Computed values

Formula  Space group  System  Method  Remark  Result  lab value
Sc6BS5  C2/m  -  r2SCAN  -  bare Drude plasma energy 4.26 eV; lowest bare plasma energy over all polarisations 4.12 eV; lowest volume plasmon energy Ep 1.49 eV; width of the transparent window on the high-energy side of the plasmon 0.00 eV; solar absorptance at zero transmittance 56 %; visible transmittance T_vis at a film thickness of 10 nm 54 %  -
Y₃RhIr₂InSn₂  #38  -  r2SCAN  -  DOS at the Fermi level (SOC included) 0.76 per eV per atom  -
Ga₃Cl₇  #33  -  r2SCAN+rVV10 shifted to the HSE06 gap  -  threshold energy for direct absorption of 1 per micrometer 5.26 eV; computed blueshift of the absorption onset from the bandgap 0.20 eV; threshold energy for direct absorption of 10 per micrometer 5.36 eV; 589 nm absorption coefficient due to k-conserving transitions 0.00 per μm; limiting efficiency of a 0.5-micrometre-thick solar cell based on the direct absorption spectrum 0.0 %  -
B2 PtAl  Pm-3m  -  rVV10  -  average volume per atom 15 Å³ per atom  -
Mg₂PdSi₂  #12  -  r2SCAN  -  electric field gradient Vzz at Pd 5.47 ×10²¹ V/m²; EFG asymmetry parameter η at the Pd site 0.69; magnitude of CQ(Pd) 87.2 MHz; highest nuclear quadrupole resonance frequency of palladium 24.3 MHz  -
H-LaBO₃  #11  -  PBEsol  -  isotropic shear modulus μ (Hill approximation) 44.53 GPa; Young's modulus (Voigt–Reuss–Hill average) 117.8 GPa; Poisson's ratio from the Hill-averaged bulk and shear moduli 0.322; vL (polycrystal) 5.703 km s⁻¹; S-wave velocity of the polycrystalline material 2.920 km s⁻¹  -
wurtzite GaN  P63mc  Sn on Ga's site next to a vacancy of Ga  HSE06  -  transition level ε(0/1+) measured from the VBM 0.88 eV; transition level ε(0/1+) measured down from the CBM 2.32 eV; transition level ε(1-/0) measured from the VBM 1.52 eV; transition level ε(1-/0) measured down from the CBM 1.67 eV; transition level ε(2-/1-) measured from the VBM 1.92 eV; transition level ε(2-/1-) measured down from the CBM 1.28 eV  -
Pd₂S₃  #148  -  PET-OMAD-S (machine-learned potential)  -  lowest zone-center optical phonon frequency (negative if imaginary) 105.3 cm^-1  -
frolovite (Ca[B(OH)₄]₂)  -  -  r2SCAN+rVV10  -  mean Bader charge on calcium atoms 1.67 e; mean Bader charge on hydrogen atoms 0.62 e; mean Bader charge on boron atoms 2.43 e; mean Bader charge on oxygen atoms -1.43 e  -
tantalite-(Mn) (MnTa₂O₆)  -  -  r2SCAN+U  -  G 70.2 GPa; modulus of elasticity 183 GPa; Poisson ratio (ν) 0.30; ρ_calc 8.00 g/cm³; bulk modulus (K) 152 GPa; universal elastic anisotropy (AU) 0.21  density = 8.003 g/cm³ (manganotantalite, given as specific gravity)
LaCuGeN  #129  -  r2SCAN  metallic, and in good metals electrons carry most of the heat  K/G 1.88; longitudinal elastic wave velocity (vl) 5.32 km s⁻¹; transverse speed of sound 2.97 km s⁻¹; mean sound velocity vm 3.30 km s⁻¹; Debye temperature 386 K; κph,min 0.96 W/mK  -
hexagonal Pt₂B(0001)/tetragonal CoSn₂(110), lattice match 4  -  -  r2SCAN+rVV10  -  ideal work of separation (W_sep) 2.95 J m-2; minimum interfacial distance 2.68 Å; contact potential difference Φ(Pt₂B) − Φ(CoSn₂) 0.863 eV  -
Pd₅Sn₇  #107  neutral vacancy on the Pd sublattice (10-fold site), periodic cell with 36 atoms  PBEsol  -  density of states within about 0.4 eV of the Fermi energy 0.386 states/eV per atom  -
ordered AgIn₀.₅Al₀.₅Te₂  #82  N substituting for Te  r2SCAN+rVV10 with HSE06 band edges  -  transition level ε(1-/0) measured from the VBM 0.05 eV; transition level ε(1-/0) measured down from the CBM 1.48 eV  -
Sc₈CrCo₁₅  #166  -  r2SCAN  -  ρ_calc 6.46 g/cm³; energy relative to competing phases 22 meV/atom; cohesive energy 4.69 eV/atom; N(EF) 0.86 per eV per atom  -
Cu₂Cd₃Sn  #65  -  PET-OMAD-S (machine-learned potential)  -  E_f 0.1 eV/atom  -
Tl2CrTi2S6  P-1  -  HSE06  -  computed bandgap energy 1.1 eV  -
KCrP₂S₇  #5  -  r2SCAN  -  mean local plus induced spin moment per Cr atom 3 Bohr magnetons  -
C₁₅H₁₇ClCuN₂O₂  #2  -  r2SCAN+rVV10  -  minimum H–O interatomic distance 0.98 Å; minimum H–C interatomic distance 1.08 Å; minimum N–C interatomic distance 1.29 Å; minimum C–O interatomic distance 1.31 Å; shortest C–C bond length 1.38 Å; minimum Cu–O interatomic distance 1.91 Å  -
spinel MnCr₂O₄  -  -  HSE06  -  computed Eg (direct) 3.98 eV  band gap = 2.5 eV (single crystal, 10 K, optical conductivity onset from reflectivity)
cubic NaF(100)/tetragonal CaMoO₄(001)  -  -  r2SCAN+rVV10  -  ideal work of separation (W_sep) 0.355 J m-2; minimum interfacial distance 2.33 Å; interfacial dipole shift -1.49 eV  -
Mg₃Cr₂Al₁₈  #227  -  r2SCAN  -  volume magnetization μ0M 0.090 T; electron spin polarisation at εF 1 %  -
LiMnO4·3H2O  P63mc  -  r2SCAN and r2SCAN+rVV10  -  ωLO,max 3679 cm^-1  -
La₃Os₂O₁₀ (001)  #12  O-terminated, with La beneath, from the bulk band edges  HSE06  -  valence band maximum below the vacuum level 4.9 eV  -
LaAu2Sn  P63/mmc  -  r2SCAN  -  reflectance at 450 nm 46 %; reflectance at 550 nm 47 %; reflectance at 633 nm 50 %; reflectance at 650 nm 51 %  -
Sb₃Se₄  #12  -  r2SCAN+rVV10  -  mean imaginary part of the interband dielectric function from 800 to 2500 nm 18  -
B3 ZnO  -  Cl substituting for O  HSE06  further charges may be stable  transition level ε(0/1+) measured from the VBM 2.37 eV; transition level ε(0/1+) measured down from the CBM 0.03 eV  -
Mn5Si3-type Y₅Si₃(10-10)/orthorhombic Ca₂SnO₄(010)  -  -  r2SCAN+rVV10  this method failed a lab check: work of separation  ideal work of separation (W_sep) 3.80 J m-2  -
RbHg2  Imma  -  r2SCAN  -  shortest Hg–Hg bond length 3.12 Å; minimum Rb–Hg interatomic distance 3.70 Å  -
NaSrCu₂ScTiS₆  #4  -  HSE06  -  computed bandgap energy 1.1 eV  -
C5H7Cl2N5  Pnma  -  r2SCAN+rVV10  -  conduction-band density-of-states effective mass 2.4 m₀; effective density of states at the conduction band edge at 300 K 9.6e+19 per cm³; energy separation between the two lowest conduction bands 0.00 eV; valence-band hole effective mass 2.2 m₀; valence band DOS mass 4.9 m₀; effective density of states for holes at T = 300 K 2.7e+20 per cm³  -
hexagonal NbAu₂(10-10)/cubic RuAl(110)  -  -  r2SCAN+rVV10  -  ideal work of separation (W_sep) 4.57 J m-2; minimum interfacial distance 2.34 Å; contact potential difference Φ(NbAu₂) − Φ(RuAl) -0.813 eV  -